- Y3C2 (R-3m, no. 166), pressurized to 5 GPa: SG4 DOS near EF (about ±0.2 eV) 0.445 states/eV per atom
- Ti3Co2Cu2 (I4/mmm, no. 139), pressurized to 6 GPa: GGA-PBEsol DOS near EF (about ±0.2 eV) 0.800 states/eV per atom, degree of spin polarisation around EF -24.31 %, largest local spin magnetic moment μ_spin 0.317 Bohr magnetons
- VSn2S3Se3 (R3, no. 146), biaxially strained by +1.2% in the (0001) plane: rVV10 DOS near EF (about ±0.2 eV) 0.312 states/eV per atom, elastic strain energy 2.335 meV atom⁻¹, average in-plane stress (tensile positive) 1.310 GPa
- Al4NP2Sb (Amm2): HSE DOS near EF (about ±0.2 eV) 0.076 states/eV per atom
- Y3ZrSn2 (P-4m2, no. 115): DFT-LDA DOS near EF (about ±0.2 eV) 0.874 states/eV per atom
- Ba4SbAs (P4/mmm, no. 123), constrained to the Sr4SbAs lattice: r2SCAN+SOC DOS near EF (about ±0.2 eV) 0.539 states/eV per atom
- Co2TlSe2(101) (I4/mmm, no. 139), 10.9 Å thick film: BEEF-vdW DOS near EF (about ±0.2 eV) 0.879 states/eV per atom, largest local spin magnetic moment μ_spin 0.044 Bohr magnetons
- IrIn3(110) (Pnma, no. 62), 11.1 Å thick film: r2SCAN+SOC DOS near EF (about ±0.2 eV) 0.375 states/eV per atom
- SrCaCu2Ga2 (P-3m1, no. 164): vdW-DF3-opt1 DOS near EF (about ±0.2 eV) 0.720 states/eV per atom
- Ti2RuMoN4 (P-6m2, no. 187), constrained to the Ti2NbMoN4 lattice: OFR2 DOS near EF (about ±0.2 eV) 0.570 states/eV per atom
- Zr3Ga (Pm-3n, no. 223), constrained to the Ti3Ga lattice: MS2 DOS near EF (about ±0.2 eV) 0.998 states/eV per atom
- Hf2Zr3N4 (P-3m1, no. 164): r2SCAN+SOC DOS near EF (about ±0.2 eV) 0.426 states/eV per atom
- Sc2HfN2 (Immm, no. 71): r2SCAN+rVV10 DOS near EF (about ±0.2 eV) 0.480 states/eV per atom
- ZrWN (P31m, no. 157): HSEsol DOS near EF (about ±0.2 eV) 0.244 states/eV per atom
- gamma′-tetracobalt nitride, biaxially strained by -3% in the (111) plane: r2SCAN+SOC DOS near EF (about ±0.2 eV) 0.777 states/eV per atom, largest local spin magnetic moment μ_spin 2.077 Bohr magnetons, largest orbital moment magnitude on any atom 0.075 Bohr magnetons [experiment: Co4N (Pm-3m): ordered moment = 1.43 μB (film, for Co, 300 K, XMCD)]
- InYSn2 (P4/mmm, no. 123): r²SCAN DOS near EF (about ±0.2 eV) 0.400 states/eV per atom
- zinc monoarsenide (P-1, no. 2), constrained to the ZnP lattice: optB86b-vdW DOS near EF (about ±0.2 eV) 0.078 states/eV per atom
- Ta2MoSe4Te2 (P3m1, no. 156), biaxially strained by +4.5% in the (0001) plane: MVS DOS near EF (about ±0.2 eV) 0.675 states/eV per atom
- ScPdNiGa (F-43m, no. 216): r²SCAN DOS near EF (about ±0.2 eV) 0.528 states/eV per atom, mean carrier speed at the Fermi energy 5.630 10⁵ m/s, Hill-averaged shear modulus GH 36.97 GPa, Young's modulus (Voigt–Reuss–Hill average) 102.2 GPa, elastic modulus C11 172.0 GPa, elastic modulus C12 129.9 GPa
- Au3SbSe4 (P-43m, no. 215): GGA-PBEsol DOS near EF (about ±0.2 eV) 0.620 states/eV per atom
- Ta2GaSe2 (R-3m, no. 166), biaxially strained by +0.75% in the (0001) plane: OFR2 DOS near EF (about ±0.2 eV) 0.449 states/eV per atom
- TmBi2S4Br (P4/mmm, no. 123): r²SCAN DOS near EF (about ±0.2 eV) 0.748 states/eV per atom, degree of spin polarisation around EF -83.21 %, largest local spin magnetic moment μ_spin 1.681 Bohr magnetons
- dhcp aluminum (P6_3/mmc, no. 194), under biaxial strain of +2.25% in the (0001) plane, other dimensions fixed: r²SCAN DOS near EF (about ±0.2 eV) 0.365 states/eV per atom, mean carrier speed at the Fermi energy 13.60 10⁵ m/s, elastic strain energy 11.26 meV atom⁻¹, average in-plane stress (tensile positive) 4.442 GPa
- Nb2Se3 (P2_1/m, no. 11), biaxially strained by +2.4% in the (100) plane: r2SCAN+SOC DOS near EF (about ±0.2 eV) 0.491 states/eV per atom
- TaNbSi4 (Cm, no. 8): rMS-RPBEl DOS near EF (about ±0.2 eV) 0.549 states/eV per atom
- Cr6PdGa (Pm-3, no. 200): DFT-LDA DOS near EF (about ±0.2 eV) 0.944 states/eV per atom
- Ca5Zn4Ge, (110)-oriented slab, film thickness ~10 Å, plane indexed on the ordered lattice, Sr replacing the outermost Ca atoms: mBEEF DOS near EF (about ±0.2 eV) 0.765 states/eV per atom
- Cu2In2Sb(100) (C2/m, no. 12), 12.8 Å thick film: DFT-LDA DOS near EF (about ±0.2 eV) 0.458 states/eV per atom
- TiZnAl (P6_3/mmc, no. 194), uniaxial [1-100] strain of +2%, laterally clamped: BLYP (remark: doubtful) DOS near EF (about ±0.2 eV) 0.529 states/eV per atom
- TaTiZn4 (Pmmm): GGA-PBEsol DOS near EF (about ±0.2 eV) 0.638 states/eV per atom, Hill-averaged shear modulus GH 90.86 GPa, Young's modulus (Voigt–Reuss–Hill average) 224.3 GPa, isotropically averaged Drude plasma energy 3.225 eV, orientation-averaged ρλ product 15.53 10⁻¹⁶ Ω m², ν_VRH 0.234
- HfTiC2 (Pmmn, no. 59): WC DOS near EF (about ±0.2 eV) 0.151 states/eV per atom
- MoAl (Cmmm, no. 65), constrained to the NbAl lattice: HSE DOS near EF (about ±0.2 eV) 0.552 states/eV per atom, mean carrier speed at the Fermi energy 7.938 10⁵ m/s